First-principles data

compound & symmetry & case & functional & remark & ω$_{max}$(Γ) [1/cm] & experiment \\
\hline
LiAlO$_{2}$ & P4$_{1}$2$_{1}$2, No. 92 & - & r2SCAN+rVV10 & without LO-TO splitting & 849 & - \\
PtCu$_{2}$Al & P-3m1, No. 164 & - & DFT (r2SCAN) & without LO-TO splitting & 333 & - \\
tetragonal TlInSe$_{2}$ & - & - & PET-OMAD-S (machine-learned potential) & without LO-TO splitting & 227 & - \\
Ca$_{6}$Ti$_{5}$GeO$_{18}$ & P2$_{1}$, No. 4 & - & DFT (r2SCAN) & without LO-TO splitting & 819 & - \\
TaVN$_{2}$ & P-6m2, No. 187 & - & MACE-MPA-0 (machine-learned potential) & without LO-TO splitting & 457 & - \\
normal spinel Mg$_{2}$TiO$_{4}$ & Fd-3m, No. 227 & - & DFT (PBEsol) & without LO-TO splitting & 768 & Mg2TiO4 (alloy, Fd-3m): highest zone-centre phonon 728 cm⁻¹ (Raman spectroscopy) \\
VZrTi$_{2}$N$_{4}$ & P4/mmm, No. 123 & - & DFT (PBEsol) & without LO-TO splitting & 665 & - \\
FeCo$_{2}$Pt & Fm-3m, No. 225 & - & PET-OMat-S (machine-learned potential) & without LO-TO splitting & 192 & - \\
La3Sc & P63/mmc & - & PET-OMat-S (machine-learned potential) & without LO-TO splitting & 131 & - \\
Ge & - & under an applied pressure of 3 GPa & PET-OMAD-S (machine-learned potential) & without LO-TO splitting & 298 & Ge (diamond type, Fd-3m) at ambient pressure: highest zone-centre phonon 301 cm⁻¹ (Raman scattering) \\
CsCl-type YCu & - & - & DFT-LDA & without LO-TO splitting & 150 & - \\
Ga$_{3}$S$_{4}$ & Pnnm, No. 58 & - & DFT (r2SCAN) & without LO-TO splitting & 444 & - \\
wurtzite BP & P63mc & at 1.5 GPa & DFT (PBEsol) & without LO-TO splitting & 814 & BP (zinc blende, F-43m) at ambient pressure: highest zone-centre phonon 794 cm⁻¹ (300 K, Raman scattering) \\
diamond cubic Si & Fd-3m & at 8 GPa & PET-OMAD-S (machine-learned potential) & without LO-TO splitting & 548 & Si (diamond, Fd-3m) at ambient pressure: highest zone-centre phonon 519.5 cm⁻¹ (Raman) \\
rock-salt ScSb & Fm-3m, No. 225 & - & RPBE & without LO-TO splitting & 196 & - \\
Ta$_{3}$InC & Pm-3m, No. 221 & - & DFT-LDA & without LO-TO splitting & 671 & - \\
WSSe & - & sheet, +3% uniaxial strain in its plane, at right angles to a shortest lattice vector & GFN1-xTB (tight binding) & without LO-TO splitting & 406 & - \\
GaBP$_{2}$ & P-4m2, No. 115 & - & DFT-LDA & without LO-TO splitting & 680 & - \\
ThNF & R-3m, No. 166 & - & r2SCAN+rVV10 & without LO-TO splitting & 560 & - \\
dolomite-type SrB$_{2}$SnO$_{6}$ & - & - & DFT (PBEsol) & without LO-TO splitting & 1221 & - \\
AuBaAs & P-6m2, No. 187 & - & SevenNet-0 (machine-learned potential) & without LO-TO splitting & 120 & - \\
LuTeI & P3m1, No. 156 & - & r2SCAN+rVV10 & without LO-TO splitting & 161 & - \\
BaCuSF & P4/nmm, No. 129 & - & PET-OMAD-S (machine-learned potential) & without LO-TO splitting & 287 & - \\
NbTaW$_{2}$ & P4/mmm, No. 123 & - & DFT (PBE) & without LO-TO splitting & 232 & - \\
Heusler ScPd$_{2}$Sn & - & - & PET-OMAD-S (machine-learned potential) & without LO-TO splitting & 210 & - \\
B1 TaC & - & under an applied pressure of 7.5 GPa & DFT-LDA & without LO-TO splitting & 591 & - \\
Li$_{2}$GeN$_{2}$ & I4/mmm, No. 139 & - & PET-MAD-S 1.6 (machine-learned potential) & without LO-TO splitting & 967 & - \\
SnN$_{3}$ & R-3m, No. 166 & - & DFT (r2SCAN) & without LO-TO splitting & 1019 & - \\
chalcopyrite InAlAs$_{2}$ & - & - & r2SCAN+rVV10 & without LO-TO splitting & 359 & - \\
SrBi2O6 & P-31m & on the lattice of SrSb2O6 & DFT (PBEsol) & without LO-TO splitting & 615 & - \\
CoSiP$_{3}$ & P2$_{1}$, No. 4 & - & DFT (r2SCAN) & without LO-TO splitting & 532 & - \\
EuGe2-type SrGe$_{2}$ & - & - & PET-OMAD-S (machine-learned potential) & without LO-TO splitting & 222 & - \\